Na2SrZrF8 (I-4)
functional: HSE06
calculated least direct gap: 8.55 eV
calculated band gap with spin-orbit coupling: 8.54 eV

PbBiO(PO4) (P-1, no. 2)
functional: HSE06
calculated least direct gap: 4.81 eV

Li2TiV2O6 (C2/m, no. 12)
functional: r2SCANh
calculated least direct gap: 2.04 eV
density: 4.01 g/cm³
energy above competing phases: 42 meV/atom

CsMgInAs2 (C2/m, no. 12)
functional: r2SCAN+rVV10
calculated least direct gap: 1.08 eV

SrMg2Bi2 (P-3m1, no. 164)
functional: r2SCANh
calculated least direct gap: 1.45 eV
calculated band gap with spin-orbit coupling: 0.84 eV
density: 5.76 g/cm³
energy above competing phases: -112 meV/atom

Cs3NaZn2Cl8 (P-3m1)
functional: HSE06
calculated least direct gap: 6.11 eV
calculated band gap with spin-orbit coupling: 6.07 eV

CdSe6Br2 (C2/m, no. 12)
functional: HSE06
calculated least direct gap: 2.24 eV
calculated band gap with spin-orbit coupling: 2.08 eV

Rb6BaBr8 (Fm-3m, no. 225)
functional: HSE06
calculated least direct gap: 5.66 eV
calculated band gap with spin-orbit coupling: 5.49 eV
calculated least direct gap with spin-orbit coupling: 5.49 eV

MgMnCm2O6 (P21/c, no. 14)
functional: HSE06
calculated least direct gap: 3.87 eV
calculated band gap with spin-orbit coupling: 3.32 eV

CaGe2O5 (P-1, no. 2)
functional: HSE06
calculated least direct gap: 4.65 eV

Zn2GeSiN4 (P21)
functional: r2SCANh
calculated least direct gap: 4.03 eV
calculated band gap with spin-orbit coupling: 4.03 eV
density: 5.56 g/cm³
energy above competing phases: 5 meV/atom

K3CeSb2Te6 (C2/m, no. 12)
functional: HSE06
calculated least direct gap: 2.15 eV

Zn3Ta2O8 (C2/c, no. 15)
functional: GW (G0W0@r2SCAN)
calculated least direct gap: 5.87 eV
quasiparticle weight at valence top: 0.77
quasiparticle weight at conduction bottom: 0.83
calculated band gap with spin-orbit coupling: 5.81 eV
calculated least direct gap with spin-orbit coupling: 5.87 eV
observed: band gap 4.5 eV (powder, UV-Vis diffuse reflectance)

RbLiUBr6 (P-31c, no. 163)
functional: HSE06
calculated least direct gap: 3.15 eV

Ca3PBr3 (I4132)
functional: HSE06
calculated least direct gap: 2.93 eV
calculated band gap with spin-orbit coupling: 2.88 eV

Li2NpSn3Se6 (C2/m)
functional: HSE06
calculated least direct gap: 1.17 eV

LaCo2PaO6 (R-3, no. 148)
functional: HSE06
calculated least direct gap: 4.04 eV
calculated band gap with spin-orbit coupling: 3.96 eV

C6H3O4N2Cl (P21/c)
functional: HSE06
calculated least direct gap: 3.50 eV

2H-CuGaO2 (P63/mmc, no. 194)
functional: HSE06
calculated least direct gap: 3.83 eV
calculated band gap with spin-orbit coupling: 2.45 eV
observed: CuGaO2 (delafossite): optical gap 3.6 eV (direct absorption edge); CuGaO2 (Pna21): band gap 1.47 eV (powder, diffuse reflectance absorption edge)

KIrCl6 (C2/c)
functional: r2SCAN+rVV10
calculated least direct gap: 0.21 eV
calculated band gap with spin-orbit coupling: 0.30 eV

HgZn(AsO4)(OH) (Pnma)
functional: HSE06
calculated least direct gap: 3.41 eV
calculated band gap with spin-orbit coupling: 3.30 eV
calculated least direct gap with spin-orbit coupling: 3.39 eV

C8H13NO3S (P21, no. 4)
functional: HSE06
calculated least direct gap: 6.63 eV
calculated band gap with spin-orbit coupling: 6.53 eV

W3Se2S4 (P3m1)
functional: r2SCAN+rVV10
calculated least direct gap: 1.07 eV
calculated band gap with spin-orbit coupling: 0.82 eV

RbFeSe2 (C2/c, no. 15)
functional: HSE06
calculated least direct gap: 2.31 eV

Na3Pr2SmSe6 (C2/m, no. 12)
functional: HSE06
remark: 4f levels left out
calculated least direct gap: 2.90 eV

ZnMnF6 (R-3)
functional: r2SCAN+U
calculated least direct gap: 3.18 eV

C16H16N2O2S (P-1, no. 2)
functional: HSE06
calculated least direct gap: 3.36 eV
calculated band gap with spin-orbit coupling: 3.20 eV

K2SeCl2F4 (I4/mmm)
functional: HSE06
calculated least direct gap: 3.74 eV
calculated band gap with spin-orbit coupling: 3.60 eV

C3H6NNaO4 (P21/c, no. 14)
functional: HSE06
calculated least direct gap: 4.99 eV
calculated band gap with spin-orbit coupling: 4.99 eV

ordered InSb0.5As0.5 (P-4m2, no. 115)
functional: GW (G0W0@HSE06)
calculated least direct gap: 0.22 eV
quasiparticle weight at valence top: 0.76
quasiparticle weight at conduction bottom: 0.77
observed: InSb0.5As0.5 (alloy, zinc blende, F-43m): band gap 0.11 eV (film, 5 K, magneto-infrared transmission)

Sr3Ga2HfO8 (P-3m1)
functional: HSE06
calculated least direct gap: 5.16 eV
calculated band gap with spin-orbit coupling: 5.13 eV
calculated least direct gap with spin-orbit coupling: 5.14 eV

RaAl2Se4 (I422, no. 97)
functional: HSE06
calculated least direct gap: 4.08 eV
calculated band gap with spin-orbit coupling: 3.92 eV
calculated least direct gap with spin-orbit coupling: 3.92 eV